tetragonal MgTi2Ni3 in P4/mmm was studied in DFT-r2SCAN (remark: The state that began with all its spins parallel has lost its moments, and lies 16 meV per spin above this order in r2SCAN, which is far less than parallel spins do in the model. So its spins don't follow the model, and none of these values can be relied on), where its paramagnetic Curie–Weiss temperature equals -150 K.

Within DFT-r2SCAN, double perovskite Ba2ScOsO6 is found to have a paramagnetic Curie–Weiss temperature of -476 K.

tetragonal Sc3As2 in P4/m was studied in DFT-r2SCAN, where its paramagnetic Curie–Weiss temperature equals 121 K.

orthorhombic ZrCoNi in Imma was studied in DFT-r2SCAN, where its paramagnetic Curie–Weiss temperature equals 547 K.

Within r2SCAN+U, triclinic MoO(PO4) in P-1 is found to have a paramagnetic Curie–Weiss temperature of -21 K. In the lab, MoO(PO4) (P4/n) shows a Curie-Weiss temperature of -4 K (give or take 1, in the basal plane, from the magnetic susceptibility, on a single crystal).

Within r2SCAN+U, trigonal Ba3MnGe2O8 in P-3m1 is found to have a paramagnetic Curie–Weiss temperature of -19 K.

Within DFT-r2SCAN, trigonal CaIrSiO6 in P-31c is found to have a paramagnetic Curie–Weiss temperature of -431 K.

Within r2SCAN+U, hexagonal rubidium nickel chloride in P6_3/mmc is found to have a paramagnetic Curie–Weiss temperature of -21 K. When RbNiCl3 (P63/mmc) is measured, the Curie-Weiss temperature is -100 K (polycrystal, magnetic susceptibility).